DFT results

r2SCAN meta-GGA run on disilicon dinitride oxide in Cmc21, Vac_N–C_N pair (remark: C_N–v_N(+1) can rearrange into a lower defect; C_N–v_N(0) can rearrange into a lower defect; C_N–v_N can rearrange into a lower defect) finished: ε(1+/0) − Ev = 0.98 eV
r2SCAN+rVV10 with HSE06 band edges run on Fm-3m TaC(100) on Fm-3m CaS(100) (remark: this method failed a lab check: a barrier's change between two metals on one substrate) finished: φBn = 0.94 eV, φBp = 2.45 eV
GGA-PBEsol run on Fe2CoGe in P4/mmm, +1% biaxial strain in the (100) plane, other dimensions held finished: net magnetic moment μ = 1.28 μB per atom [lab value: unstrained Fe2CoGe (F-43m): saturation moment per atom = 1.35 μB (polycrystal, 5 K, SQUID magnetometry at 5 T)]
MACE-MPA-0 (machine-learned potential) run on KYSiS4 in P21 finished: mean atomic volume = 25.7 Å³/atom
the RPA on the bulk modulus (on r2SCAN's orbitals) run on Ti5Al2C3 in R-3m finished: random phase approximation (RPA) bulk modulus B = 156 GPa
r2SCAN + SOC run on Cs4Mn2PdF12 in I41/amd finished: μ_orb of Mn (spins ∥ a) = -0.014 μB
r2SCAN+U run on Ag2NiPdO4 in P2/m finished: theoretical bandgap energy = 0.00 eV
PET-OMat-S (machine-learned potential) run on ZrTa7 in P4/mmm finished: lowest ω_opt(Γ) (< 0 if imaginary) = 61.77 1/cm
r2SCAN meta-GGA run on HfPdCu2 in Pmmn finished: Pd quadrupolar coupling constant CQ (absolute value) = 175 MHz, highest nuclear quadrupole resonance frequency of palladium = 48.8 MHz, Cu-site Vzz = 1.47 ×10²¹ V/m², ηQ(Cu) = 0.26, Cu quadrupolar coupling constant CQ (absolute value) = 7.83 MHz, highest nuclear quadrupole resonance frequency of copper = 3.96 MHz
r2SCAN meta-GGA run on Ti0.5Sc0.5Rh3 in Pm-3m, random alloy finished: formation energy = -0.66 eV/atom
r2SCAN meta-GGA run on AgBS2 in I-42d, calculated at 300 K finished: κL = 2.7 W/m-K, monoisotopic lattice thermal conductivity = 2.8 W/m-K, lattice thermal conductivity including grain-boundary scattering (100 nm grains) = 2.3 W/m-K, lattice heat diffusivity = 1.3 mm²/s, isochoric heat capacity per unit volume = 2.08 MJ/(m³ K), heat-capacity-weighted phonon–phonon linewidth in per cent of frequency = 2.8
r2SCAN meta-GGA run on Hf8NiIr3 in C222 finished: average volume of hafnium atoms by Bader partitioning = 17.1 Å³, average volume of nickel atoms by Bader partitioning = 18.8 Å³, average volume of iridium atoms by Bader partitioning = 25.5 Å³